First-principles data

| Crystal | Symmetry | Functional | Electronic permittivity by r2SCAN | experiment |
|---|---|---|---|---|
| NaScS2 | R-3m | r2SCAN meta-GGA | 5.50 | - |
| SbSeI | Pnma | r2SCAN meta-GGA | 9.79 | - |
| anti-Ruddlesden-Popper Ba₄Sb₂O | I4/mmm, No. 139 | r2SCAN meta-GGA | 8.00 | - |
| Ba₄KSb₃O | I4/mcm, No. 140 | r2SCAN meta-GGA | 6.96 | - |
| bismuth niobate (BiNbO₄) | C2/c, No. 15 | r2SCAN meta-GGA | 6.15 | - |
| sodium fluoroborate (NaBF₄) | P4̄3m, No. 215 | r2SCAN meta-GGA | 1.73 | - |
| MgBiSe₂I | C2/m, No. 12 | r2SCAN meta-GGA | 7.98 | - |
| BiCaO₂Br | P2₁/m, No. 11 | r2SCAN meta-GGA | 4.01 | - |
| RbH | Cmcm | r2SCAN meta-GGA | 2.86 | - |
| Al₃PSe₃ | Cc, No. 9 | r2SCAN meta-GGA | 6.00 | - |
| Li2HfF6 | P-31m | r2SCAN meta-GGA | 2.23 | - |
| AgAlS2 | P3m1 | r2SCAN meta-GGA | 6.81 | - |
| normal spinel magnesium orthostannate | - | r2SCAN meta-GGA | 3.51 | - |
| CdLiBSe₃ | Cc, No. 9 | r2SCAN meta-GGA | 5.32 | - |
| ReLuSrH₆ | F4̄3m, No. 216 | r2SCAN meta-GGA | 5.74 | - |
| La4O4SeS | P-3m1 | r2SCAN meta-GGA | 5.02 | - |
| PdCdCs₂Cl₆ | I4/mmm, No. 139 | r2SCAN meta-GGA | 4.67 | - |
| Mg₂BaP₂ | Pnma, No. 62 | r2SCAN meta-GGA | 7.54 | - |
| NbBaO₂N | Ima2, No. 46 | r2SCAN meta-GGA | 8.74 | - |
| Cs2GeF6 | Fm-3m | r2SCAN meta-GGA | 1.96 | - |
| Cl2O | I41/amd | r2SCAN meta-GGA | 3.31 | - |
| Bi2Te3 | R3m | r2SCAN meta-GGA | 23.08 | Bi2Te3 (R-3m): electronic permittivity 85 (single crystal, in the basal plane, infrared optics) |
| SrSbO₂Cl | Cmcm, No. 63 | r2SCAN meta-GGA | 3.87 | - |
| BaSeS | Cc, No. 9 | r2SCAN meta-GGA | 5.22 | - |